Simulation summary

When YSc2Pt2In3 in No. 38 is calculated with r2SCAN, the bulk modulus B0 is 96 GPa.

We ran r2SCAN on NbCuGe in No. 139 and found that its bulk modulus B0 is 178 GPa.

In the lab, Cu3Au (Pm-3m) shows a bulk modulus of 152 GPa. We ran SevenNet-0 (machine-learned potential) on L12 Cu3Au and found that its bulk modulus B0 is 141 GPa.

When La2RhIr3P4 in No. 115 is calculated with r2SCAN, the bulk modulus B0 is 174 GPa.

We ran r2SCAN on CaSn2O4 in No. 74 and found that its bulk modulus B0 is 77 GPa.

When La4CSe2S in No. 10 is calculated with r²SCAN+rVV10, the bulk modulus B0 is 83 GPa.

We ran r2SCAN on SrLaSn6 in No. 123 and found that its bulk modulus B0 is 52 GPa.

When LiTaCo2B8 in Amm2 is calculated with r2SCAN, the bulk modulus B0 is 247 GPa.

When Y3Mg3PtCuGa in No. 174 is calculated with r2SCAN, the bulk modulus B0 is 70 GPa.

We ran r2SCAN on Ba3Zn2Ga3 in C2/m and found that its bulk modulus B0 is 32 GPa.

When fergusonite YTaO4 in No. 15 is calculated with r2SCAN, the bulk modulus B0 is 163 GPa.

We ran PBEsol on HfNbMo2 in Fm-3m and found that its bulk modulus B0 is 201 GPa.

We ran r2SCAN on Fe2Ni5Pd2 in No. 12 and found that its bulk modulus B0 is 199 GPa.

We ran r2SCAN on ZrNb2O in No. 129 and found that its bulk modulus B0 is 193 GPa.

We ran r2SCAN on BaCa2MgPt in No. 123 and found that its bulk modulus B0 is 32 GPa.

We ran r2SCAN on Ba4N2HBr in No. 166 and found that its bulk modulus B0 is 38 GPa.

When KCN4HO5 in No. 9 is calculated with r2SCAN, the bulk modulus B0 is 18 GPa.

When Li5Ni2CuN3 in No. 38 is calculated with r2SCAN, the bulk modulus B0 is 79 GPa.

We ran r2SCAN on LaScZn2Al2 in P-3m1 and found that its bulk modulus B0 is 74 GPa.

We ran r2SCAN on SrScAl4 in No. 216 and found that its bulk modulus B0 is 69 GPa.

When Ba5Cr5O14 in No. 12 is calculated with r²SCAN+U, the bulk modulus B0 is 110 GPa.

We ran PET-MAD-S 1.6 (machine-learned potential) on ZnCuAg3 in No. 8 and found that its bulk modulus B0 is 96 GPa.

When ZnHgSe2 in No. 8 is calculated with Stillinger-Weber (force field), the bulk modulus B0 is 59 GPa.

We ran r2SCAN on Pd13Te3 in No. 227 and found that its bulk modulus B0 is 148 GPa.